{"compound": "Rb3LiPa3S8", "space_group": "No. 166", "method": "r2SCAN+rVV10", "energy above hull (E_hull) [meV/atom]": 76, "cohesive energy of the solid [eV/atom]": 5.03, "volumetric mass density [g/cm³]": 4.61, "formation energy with SOC [eV/atom]": -1.739}
{"compound": "C5H7N3O3", "space_group": "No. 14", "method": "r2SCAN+rVV10", "average QTAIM atomic volume of C [Å³]": 9.7, "average QTAIM atomic volume of H [Å³]": 4.3, "average QTAIM atomic volume of O [Å³]": 16.1, "average QTAIM atomic volume of N [Å³]": 11.8}
{"compound": "LiNiAsO4", "space_group": "Pnma", "method": "r2SCAN+U and HSE06", "ε_s": 7.8}
{"compound": "Cs4NaPa3Se8", "space_group": "No. 166", "method": "hybrid DFT (HSE06)", "remark": "HSE06 closes the semilocal gap, though in our runs on magnetic salts it nearly always widened so narrow a gap, so its electrons may have settled in another state", "calculated VBM–CBM gap [eV]": 0.00}
{"compound": "Hf2Ni4GaAl", "space_group": "No. 164", "method": "DFT (r2SCAN)", "elastic tensor component C11 [GPa]": 288, "elastic tensor component C12 [GPa]": 124, "elastic tensor component C13 [GPa]": 112, "elastic tensor component C33 [GPa]": 274, "elastic tensor component C44 [GPa]": 68.0, "elastic tensor component C14 [GPa]": 4.8}
{"compound": "SrHI", "space_group": "P4/nmm", "method": "r2SCAN+rVV10", "volume per atom [Å^3/atom]": 25.9, "lab value": "volume 26.91 Å³/atom (diffraction)"}
{"compound": "GeVO4", "space_group": "No. 82", "method": "r2SCAN+U", "bulk elastic modulus [GPa]": 19}
{"compound": "LaRhTeO6", "space_group": "No. 163", "method": "r2SCAN+rVV10", "phononic thermal conductivity κ_ph parallel to the crystallographic a axis at 300 K from the BTE at the r2SCAN level [W/mK]": 8.28, "r2SCAN lattice thermal conductivity κ_L in the b direction at 300 K from the phonon Boltzmann equation [W/mK]": 8.28, "lattice thermal conductivity along [001] at 300 K obtained by solving the BTE with r2SCAN force constants [W/mK]": 6.07, "r2SCAN BTE mean free path Λ_50 at 50% thermal conductivity accumulation at 300 K [nm]": 24.1, "direction-averaged phonon thermal conductivity of the isotopically pure crystal at 300 K from the Boltzmann transport equation with r2SCAN [W/mK]": 7.59, "four-phonon (4ph) share of scattering among the phonons responsible for heat transport at 300 K from the Peierls–Boltzmann equation in r2SCAN [%]": 4.0}